First-principles data

bromellite (BeO), 4 GPa
functional: PET-OMat-S+D3(BJ) (machine-learned potential)
average volume per atom: 6.8 Å3/atom
experimental value: BeO (P63mc) at ambient pressure: volume = 6.90 Å³/atom (diffraction)

BaMgTaN3 [Cmcm, orthorhombic]
functional: HSE06 hybrid DFT
computed smallest valence-to-conduction band separation at the same k-point: 2.29 eV

C16H14N8S2 [P21/c, monoclinic]
functional: r2SCAN+rVV10 shifted to the HSE06 gap
long-wavelength limit of the optical refractive index n∞: 1.83
ion-clamped dielectric constant: 3.35
index of refraction at 589 nm: 1.88
long-wavelength birefringence: 0.313
Δn(589 nm): 0.349
Abbe number: 23

K2Mg3Cl8 [C2/m, monoclinic]
functional: r2SCAN+rVV10
formation energy relative to the convex hull: 23 meV per atom
cohesive energy per atom: 3.62 eV/atom
mass per unit volume: 2.14 g/cm^3

Li2Mg2(SO4)3 [Pbcn, orthorhombic], C(O) center, Wyckoff 8d, x = 0.18, y = 0.17, z = 0.74
functional: r2SCAN with HSE06 band edges
remark: further charges may be stable
unpaired-electron count n_unp at a net charge of +1: 1
unpaired-electron count n_unp at a net charge of 0: 0.00
unpaired-electron count n_unp at a net charge of -1: 1
unpaired-electron count n_unp at a net charge of -2: 0.00

TiVO4 [Pmma, orthorhombic]
functional: HISS
remark: doubtful
computed band gap: 1.86 eV

orthorhombic YFeO3(110) grown on orthorhombic Si2N2O(110)
functional: r2SCAN+rVV10
work of interfacial separation: 2.49 J/m²
shortest distance across the interface: 1.65 Å
potential step due to the interface dipole: -2.64 eV

TiVMnN [I4mm, tetragonal]
functional: r2SCAN meta-GGA
Ti local moment: -0.06 μB
V local moment: -1.26 μB
Mn local moment: 2.32 μB

Ga4CO4 [Cmc21, orthorhombic], temperature: 300 K
functional: r2SCAN meta-GGA
median MFP of heat-carrying phonons: 190 nm
median group speed of heat-conducting phonon modes: 3.1 km/s
median lifetime of heat-carrying phonons: 48 ps

amorphous Sn64W20Al16 oxide
functional: r2SCAN+rVV10
remark: a learned potential made the glass
mass density ρm: 6.128 g/cm^3
Young's modulus E: 103.768 GPa
average cation coordination number: 5.453
bond length (mean): 1.984 Å
formation energy relative to the pure elements: -2.020 eV/atom

Al4N2PSb [Pm, monoclinic]
functional: r2SCAN meta-GGA
average volume per atom: 16.2 Å3/atom

Zr2Te [C2/m]
functional: r2SCAN+rVV10
elastic tensor component C44: 50.0 GPa
elastic tensor component C55: 30.2 GPa
elastic tensor component C66: 53.8 GPa
elastic tensor component C15: -11.1 GPa
elastic tensor component C25: 1.4 GPa
elastic tensor component C35: -3.8 GPa

NbRh [Pmma, orthorhombic], (100) surface, 13.6-Å-thick slab
functional: r2SCAN meta-GGA
density of states N(E) averaged over approximately EF ± 0.2 eV: 0.691 states/eV per atom

Nd2Co(SO4)2(TeO3)2 [P-1, triclinic]
functional: HSE06 hybrid DFT
remark: 4f levels left out
computed band gap: 4.65 eV

β-Cd(OH)2
functional: r2SCAN+rVV10
cV(298 K): 0.560 J/g·K

hexagonal Zr(10-11) grown on cubic MgAl2O4(110), coincidence cell 2
functional: r2SCAN+rVV10
shortest distance across the interface: 2.16 Å
potential step due to the interface dipole: 0.681 eV

ordered Ba0.5Ca0.5Ge [Pnma, orthorhombic]
functional: r2SCAN meta-GGA
shortest Ge–Ge bond length: 2.60 Å
nearest-neighbour bond length d(Ca–Ge): 2.95 Å
nearest-neighbour bond length d(Ba–Ge): 3.52 Å

Tl2SnS3 [C2/m, monoclinic]
functional: r2SCAN+rVV10
me*: 0.38 m₀

BaAgBiTe3 [P21/m, monoclinic]
functional: r2SCAN+rVV10 and r2SCAN
centre of the most intense infrared absorption band: 90 cm^-1
highest infrared intensity among the vibrational modes: 397 km/mol
infrared intensity sum: 1387 km/mol
highest infrared-active longitudinal optical mode frequency: 144 cm^-1

LiTl2TiBr6 [C2/m, monoclinic]
functional: r2SCAN+U+rVV10
electron m* (∥ c): 1.9 m₀
effective mass of electrons normal to the (100) plane: 8.4 m₀

Sb2Se [C2/m, monoclinic]
functional: r2SCAN+rVV10
Sb 5s PDOS at EF (states/eV/Sb atom): 0.060
Sb 5p PDOS at EF (states/eV/Sb atom): 0.30
Se 4p PDOS at EF (states/eV/Se atom): 0.19

Sr2HfPtO6 [Fm-3m, cubic], 2.5 GPa
functional: DFT (PBEsol)
strong optical absorption onset E_onset at 10 μm⁻¹: 4.122 eV
reflectance at 589 nm: 16.45 %
index of refraction at 589 nm: 2.364
extinction coefficient k at 589 nm: 0.003
index of refraction at 193 nm: 2.747
extinction coefficient k at 193 nm: 1.628

C18H12Br5Fe2N6S6 [R3, rhombohedral]
functional: r2SCAN+rVV10
n(H 1s) per atom summed over filled states: 0.7
normalized first moment of the occupied H 1s projected density of states about the VBM: -7.86 eV
n(S 3p) per atom summed over filled states: 3.7
normalized first moment of the occupied S 3p projected density of states about the VBM: -4.72 eV
n(Br 4p) per atom summed over filled states: 5.6
normalized first moment of the occupied Br 4p projected density of states about the VBM: -2.19 eV

HgAsP [P3m1]
functional: r2SCAN+rVV10 and r2SCAN
elastic tensor component C11: 102 GPa
elastic tensor component C12: 20.0 GPa
elastic tensor component C13: 11.8 GPa
elastic tensor component C33: 29.7 GPa
elastic tensor component C44: 3.1 GPa
elastic tensor component C14: -4.2 GPa

PbCd2MnCl8 [P2/m, monoclinic]
functional: r2SCAN+U+rVV10
formation energy: -1.39 eV/atom

AuO [C2/m]
functional: r2SCAN+rVV10
elastic tensor component C11: 53.7 GPa
elastic tensor component C12: 35.8 GPa
elastic tensor component C13: 65.4 GPa
elastic tensor component C22: 222 GPa
elastic tensor component C23: 68.8 GPa
elastic tensor component C33: 151 GPa

In2AlVO6 [R3, rhombohedral]
functional: r2SCAN+U
vibrational Helmholtz energy A_vib at 50 K: 69 meV per atom
vibrational Helmholtz energy A_vib at 100 K: 68 meV per atom
vibrational Helmholtz energy A_vib at 200 K: 61 meV per atom
vibrational Helmholtz energy A_vib at 298 K: 47 meV per atom
vibrational Helmholtz energy A_vib at 600 K: -32 meV per atom
vibrational Helmholtz energy A_vib at 1000 K: -193 meV per atom

Mg3Ni2AuIn3 [P-62m]
functional: r2SCAN meta-GGA
position of the reflectivity dip: 600 nm
minimum reflectance of the dip: 57 %

AuZn2Sn4 [R-3m]
functional: r2SCAN meta-GGA
volume-normalized absorption cross section of a small nanosphere in water (400–700 nm): 9.6 μm²/μm³
volume-normalized absorption cross section of a small nanosphere in water (700–1350 nm): 1.9 μm²/μm³

PtO [P42/mmc]
functional: r2SCAN meta-GGA
Debye characteristic temperature from elastic data: 257.9 K

BaPdTe [I41md, tetragonal]
functional: r2SCAN+SOC
remark: The undoped crystal's own electrons and holes change the coefficient by 10 μV/K or more up to 10¹⁸ per cm³ at 600 K and up to 10¹⁹ at 900 K, and the second set's often at heavier doping and lower temperature too. Those values hang on the gap, and on giving electrons and holes the same relaxation time. r2SCAN usually makes a gap too narrow. HSE06 gives these bands a gap of 1.08 eV
intrinsic thermopower at 600 K: 222 μV K⁻¹
intrinsic thermopower at 900 K: 155 μV K⁻¹

Mg2Rh5InB2 [P4/mbm, tetragonal]
functional: r2SCAN meta-GGA
ε1 at 633 nm: 1.9
imaginary dielectric function ε2(633 nm): 18